First-principles data

r2SCAN+rVV10 run on PbS (space group Pnma), at 300 kelvin finished: lattice thermal conductivity = 1.8 W/(m K), isotopically pure lattice thermal conductivity = 1.8 W/(m K), lattice thermal conductivity in 100 nm grains = 1.5 W/(m K), lattice thermal diffusivity = 1.2 mm²/s, isochoric heat capacity = 1.52 MJ/(m³ K), heat capacity weighted anharmonic linewidth percent of frequency = 5.2 [lab value: PbS (Fm-3m): thermal conductivity = 3 W/(m K) (300 K, less the electrons' part, quoted experimental lattice conductivity)]
r2SCAN+U run on Ca2MnSbO6 (space group P21/m), at 600 K finished: lattice thermal conductivity (a) = 2.4 W/(m K), lattice thermal conductivity (b) = 3.1 W/(m K), lattice thermal conductivity (c) = 2.4 W/(m K)
r²SCAN run on Cu₂ScAlO₄ (space group P3̄m1), at 300 kelvin finished: lattice thermal conductivity (a) = 15 W/(m K), lattice thermal conductivity (b) = 15 W/(m K), lattice thermal conductivity (c) = 25 W/(m K)
r²SCAN run on Sr3VN3 (space group Cmcm), at 600 K finished: lattice thermal conductivity (a) = 2.0 W/(m K), lattice thermal conductivity (b) = 2.1 W/(m K), lattice thermal conductivity (c) = 2.2 W/(m K)
r²SCAN run on Ca2Ge (space group Pnma), at 600 K finished: lattice thermal conductivity (a) = 0.98 W/(m K), lattice thermal conductivity (b) = 1.1 W/(m K), lattice thermal conductivity (c) = 0.98 W/(m K)
r2SCAN+rVV10 run on Ba2LaAlS5 (space group Cmc21), at 600 K finished: lattice thermal conductivity (a) = 1.9 W/(m K), lattice thermal conductivity (b) = 0.69 W/(m K), lattice thermal conductivity (c) = 0.86 W/(m K)
r²SCAN run on SbO₂F (space group C2/c), at 600 kelvin finished: lattice thermal conductivity (a) = 8.4 W/(m K), lattice thermal conductivity (b) = 8.1 W/(m K), lattice thermal conductivity (c) = 12 W/(m K)
r²SCAN run on BaSbF₅ (space group Pbcm), at 300 kelvin finished: lattice thermal conductivity = 0.86 W/(m K), isotopically pure lattice thermal conductivity = 0.86 W/(m K), lattice thermal conductivity in 100 nm grains = 0.78 W/(m K), lattice thermal diffusivity = 0.41 mm²/s, isochoric heat capacity = 2.10 MJ/(m³ K), heat capacity weighted anharmonic linewidth percent of frequency = 6.9
r2SCAN+rVV10 run on CdIn4P4S (space group R3m), at 600 K finished: lattice thermal conductivity (a) = 9.0 W/(m K), lattice thermal conductivity (b) = 9.0 W/(m K), lattice thermal conductivity (c) = 6.6 W/(m K)
r2SCAN+rVV10 run on AgCuSb₂Se₄ (space group C2), at 300 kelvin finished: lattice thermal conductivity (a) = 0.72 W/(m K), lattice thermal conductivity (b) = 0.52 W/(m K), lattice thermal conductivity (c) = 0.86 W/(m K)
r2SCAN+rVV10 run on Ba₃ThSe₇ (space group Imm2), at 600 kelvin finished: lattice thermal conductivity = 0.81 W/(m K), isotopically pure lattice thermal conductivity = 0.81 W/(m K), lattice thermal conductivity in 100 nm grains = 0.68 W/(m K), lattice thermal diffusivity = 0.62 mm²/s, isochoric heat capacity = 1.30 MJ/(m³ K), heat capacity weighted anharmonic linewidth percent of frequency = 4.8
r2SCAN+U run on AlVAsO₆ (space group P4₂nm), at 300 kelvin finished: lattice thermal conductivity (a) = 22 W/(m K), lattice thermal conductivity (b) = 22 W/(m K), lattice thermal conductivity (c) = 25 W/(m K)
r2SCAN+rVV10 run on CrPSe₃S (space group C2/m), at 300 kelvin finished: lattice thermal conductivity = 5.2 W/(m K), isotopically pure lattice thermal conductivity = 5.3 W/(m K), lattice thermal conductivity in 100 nm grains = 2.8 W/(m K), lattice thermal diffusivity = 3.1 mm²/s, isochoric heat capacity = 1.65 MJ/(m³ K), heat capacity weighted anharmonic linewidth percent of frequency = 0.78
r²SCAN run on NbRh3 (space group Pm-3m), at 600 K (remark: metallic, and in good metals electrons carry most of the heat; by r2SCAN, their part is 86 W/(m K) at 300 K; the lattice part leaves out scattering by electrons, so may be too high) finished: lattice thermal conductivity = 14 W/(m K), isotopically pure lattice thermal conductivity = 14 W/(m K), lattice thermal conductivity in 100 nm grains = 11 W/(m K), lattice thermal diffusivity = 4.9 mm²/s, isochoric heat capacity = 2.82 MJ/(m³ K), heat capacity weighted anharmonic linewidth percent of frequency = 0.72
r2SCAN+rVV10 run on Ra3TiS5 (space group I4/mcm), at 300 K finished: lattice thermal conductivity = 0.91 W/(m K), isotopically pure lattice thermal conductivity = 0.91 W/(m K), lattice thermal conductivity in 100 nm grains = 0.74 W/(m K), lattice thermal diffusivity = 0.69 mm²/s, isochoric heat capacity = 1.31 MJ/(m³ K), heat capacity weighted anharmonic linewidth percent of frequency = 4.2
r²SCAN run on SrRh₂(P₂O₇)₂ (space group P1̄), at 300 kelvin finished: lattice thermal conductivity = 3.2 W/(m K), isotopically pure lattice thermal conductivity = 3.2 W/(m K), lattice thermal conductivity in 100 nm grains = 2.5 W/(m K), lattice thermal diffusivity = 1.5 mm²/s, isochoric heat capacity = 2.21 MJ/(m³ K), heat capacity weighted anharmonic linewidth percent of frequency = 2.1